We ran r2SCAN on orthorhombic Ag2Ga (Cmcm) and found that its Ag 4d partial density of states at the Fermi level per eV per Ag atom is 0.052, its Ga 4s partial density of states at the Fermi level per eV per Ga atom is 0.12 and its Ga 4p partial density of states at the Fermi level per eV per Ga atom is 0.37.
We ran HSE06 on tetragonal TaMo3 (P4/nmm) and found that its volume per atom is 16.0 Å³/atom.
We ran r2SCAN+U on trigonal KNaPuCl6 (P-31c) and found that its E above hull is 1 meV atom⁻¹ and its density is 3.01 g/cm³.
When tetragonal FeNi3Al4 (P4/mmm) ((100) biaxial strain, ε = +2.4%) is calculated with HSE06, the mean density of states in a window of roughly ±0.2 eV centred on E_F is 0.292 states/eV per atom, the energy difference ΔE with respect to the unstrained lattice is 11.47 meV atom⁻¹ and the average in-plane stress (tensile positive) is 6.553 GPa.
We ran r2SCAN on hexagonal La3MgBi5 (P63/mcm) and found that its middle principal plasma frequency normalised by the highest is 0.73, its solar absorptance of a flat surface is 48 %, its light transmittance τ_v of a layer of thickness 200 nm under daylight illumination is 0.00 %, its plasmonic figure of merit −ε′/ε″ at 555 nm is 0.00, its reflectivity at 555 nm is 50 % and its reflectivity difference ΔR between polarisations at λ = 555 nm is 2 points.
When tetragonal Cu2Bi2O2SSe (P4mm) is calculated with r2SCAN+D3(BJ), the calculated direct band gap is 0.873 eV. Experimentally, BiCuOS0.5Se0.5 (alloy, P4/nmm) has a band gap of 0.89 eV (infrared diffuse reflectance).
When RbGeVI6 (P312) is calculated with r2SCAN+U+rVV10, the E above hull is 80 meV atom⁻¹, the density is 4.28 g/cm³ and the formation energy with SOC is -0.684 eV per atom.
We ran r2SCAN on hexagonal LaPtSn (P-62m) and found that its phonon energy ħω below which 50% of the resistivity ρ(77 K) arises is 9.0 meV.
We ran r2SCAN on cubic NbMn4Al (F-43m) and found that its imaginary part of the dielectric constant due to interband transitions at 3 eV is 18 and its imaginary part of the dielectric constant due to interband transitions at 5 eV is 9.7.
We ran r2SCAN on trigonal LaAlIrO6 (P-31c) (at a temperature of 300 K) and found that its intragranular κ_lat along the a axis (grain size 100 nm) is 3.9 W/(m K), its grain-interior phonon thermal conductivity parallel to b at 100 nm grain size is 3.9 W/(m K) and its lattice thermal conductivity κ_L of an individual 100 nm crystallite along the c axis is 3.1 W/(m K).
When hexagonal YPt2Al (P63/mmc) is calculated with PET-MAD-S 1.6 (machine-learned potential), the bulk modulus B is 118 GPa.
We ran r2SCAN+rVV10 with HSE06 band edges on La on Hg's site in Cu2HgSnTe2Se2 (C2) (in the growth that favours it most) and found that its formation energy with the Fermi level at midgap is 1.73 eV.